Calculated properties

kieserite (MgSO4·H2O), n-type carriers; HSE06 + spin-orbit coupling; thermoelectric power (TEP) at 600 K with doping of 1e+18 per cubic centimetre: -495 uV/K; thermoelectric power (TEP) at 600 K with doping of 1e+19 per cubic centimetre: -300 uV/K; thermoelectric power (TEP) at 600 K with doping of 1e+20 per cubic centimetre: -125 uV/K
GaTa2V2Se8 [Imm2, orthorhombic]; r²SCAN; Ga 4s orbital occupancy per atom: 1.1; centroid of the occupied Ga 4s PDOS (E_VBM = 0): -7.82 eV; Ga 4p orbital occupancy per atom: 1.7; Ta 5d orbital occupancy per atom: 3.8; V 3d orbital occupancy per atom: 3.8; centroid of the occupied V 3d PDOS (E_VBM = 0): -1.53 eV
ErCu2Si2 [I4/mmm, tetragonal]; r²SCAN; average volume per atom: 15.3 Å3/atom
Ca2In2S5 [P-3m1, trigonal], (0001) biaxial strain, ε∥ = +1.6%, ε⊥ = 0; PET-MAD-S 1.6+D3(BJ) (machine-learned potential); softest optical mode frequency at q = 0 (negative if unstable): 31.86 1/cm
Zr5Ni2Au [P-4m2, tetragonal]; SevenNet-0 (machine-learned potential); compression modulus: 111 GPa
ScAlN2 [R3m], +1% biaxial strain in the (0001) plane; DD-RSH-CAM; calculated Eg: 4.66 eV
Zn2GeSiP4 [I-4], Fe on Zn's site, site 2c at 0 0.5 0.25; r²SCAN with HSE06 band edges; no-phonon line energy for hole trapping by the defect in charge state -1: 1.19 eV; reorganization energy for hole capture by the q = -1 defect: 0.15 eV; ⟨ħω⟩ (h⁺ capture, initial q = -1): 33 meV; lower bound on the HR factor for hole capture at charge -1: 4.4; classical barrier for nonradiative hole capture in charge state -1: 1.87 eV; peak emission energy Eem for hole capture at charge -1 (if radiative): 1.04 eV
La6Zn2C [P21/c, monoclinic]; r²SCAN; minimum La–C interatomic distance: 2.58 Å; minimum La–Zn interatomic distance: 3.09 Å
NbAu2 [P6/mmm], Cd substituting for Au, 1 in 18; v2-sregTM; electronic DOS in a window of about ±0.4 eV centered on the Fermi energy: 0.461 states/eV per atom
monolayer MoSSe (Se side down) on TiN(100); r²SCAN+rVV10; rigid work of separation: 0.627 J m-2; equilibrium interlayer distance deq: 3.08 Å; contact work function: 2.86 eV; vacuum level shift on adding the 2D layer: 1.78 eV
Ta2Si [Pnma], (100) surface, ending in half a plane of Si over Ta; r²SCAN; direction-averaged surface stress (tensile positive): 4.7 N/m
Gd3Y13O24 [C2, monoclinic], evaluated at temperature T = 300 K; r²SCAN; frequency at 50% cumulative lattice thermal conductivity for 100 nm grains: 70 1/cm; frequency at 90% cumulative lattice thermal conductivity for 100 nm grains: 166 1/cm
Ag2AuAlF6 [C2/m, monoclinic]; r²SCAN + spin-orbit coupling; electrical conductivity per relaxation time σ/τ of the undoped material in its most conductive direction at 900 K: 0.00045 ×10¹⁸ per Ω m s; undoped σ/τ along the second-best conducting axis at 900 K: 0.00019 ×10¹⁸ per Ω m s; σ3/τ (undoped, 900 K): 0.00012 ×10¹⁸ per Ω m s
SiTe (silicon monotelluride) [P-3m1, trigonal]; r²SCAN+rVV10; g(EF): 0.072 per eV per atom
La3FeAlS7 [P63, hexagonal]; r²SCAN; La 5d orbital occupancy per atom: 1.7; La 4f orbital occupancy per atom: 0.2; centroid of the occupied La 4f PDOS (E_VBM = 0): -2.36 eV; Fe 3d orbital occupancy per atom: 6.4; centroid of the occupied Fe 3d PDOS (E_VBM = 0): -3.24 eV; Al 3p orbital occupancy per atom: 1.6
CsNiTc2O8 [P-1]; r²SCAN+U; O 2p orbital occupancy per atom: 4.8; band center ε_2p − EF of occupied O states: -5.31 eV
SiNF [Pmn21]; r²SCAN+rVV10; average volume per atom: 11.2 Å3/atom
Nb10Sn7 [P-31m, trigonal]; PET-OMat-S (machine-learned potential); Voigt–Reuss–Hill shear modulus: 60.63 GPa; aggregate Young's modulus Y (VRH): 159.5 GPa; elastic constant C11: 233.1 GPa; elastic constant C12: 98.09 GPa; elastic constant C13: 97.22 GPa; elastic constant C33: 247.3 GPa
Ti(SeO3)2 [R3]; r²SCAN+rVV10; average volume per atom: 14.0 Å3/atom; vs expt.: Ti(SeO3)2 (P21/c): volume 13.75 Å³/atom (diffraction)
cubic potassium antimonide [Fm-3m, cubic], antimony monovacancy (V_Sb), in the growth environment that most promotes this defect; r²SCAN+rVV10 with HSE06 band edges; ΔEf(q = +3) with the Fermi energy at the VBM: -0.67 eV; ΔEf(q = +2) with the Fermi energy at the VBM: -0.84 eV; ΔEf(q = +1) with the Fermi energy at the VBM: -0.15 eV; ΔEf(q = 0) with the Fermi energy at the VBM: 1.30 eV
BaMg5Sn2 [Immm]; r²SCAN; volume-normalized absorption cross section of a small nanosphere in water (400–700 nm): 11 μm²/μm³; volume-normalized absorption cross section of a small nanosphere in water (700–1350 nm): 3.4 μm²/μm³
Y3Ge5 on ZnSe(001); r²SCAN with HSE06 band edges (remark: this method failed a lab check: a barrier's change between two contacts on one III–V crystal; this method failed a lab check: a barrier's change between two nitrides or other such compounds on Si or Ge); n-type barrier height: 1.09 eV; p-type barrier height: 1.21 eV
Rb3Ca2MgCl9 [P-3m1, trigonal]; r²SCAN + spin-orbit coupling; r2SCAN band gap with spin-orbit coupling: 5.90 eV
LaBi3S6 [P21/m, monoclinic], n-type carriers; r²SCAN + spin-orbit coupling (remark: The undoped crystal's own electrons and holes change the coefficient by 10 μV/K or more up to 10¹⁸ per cm³ at 900 K, and the second set's often at heavier doping and lower temperature too. Those values hang on the gap, and on giving electrons and holes the same relaxation time. r2SCAN usually makes a gap too narrow. HSE06 gives these bands a gap of 1.32 eV); maximum PF/τ at 300 K: 5.6 ×10¹⁰ W/(m K² s); maximum PF/τ at 600 K: 9.5 ×10¹⁰ W/(m K² s); maximum PF/τ at 900 K: 12 ×10¹⁰ W/(m K² s)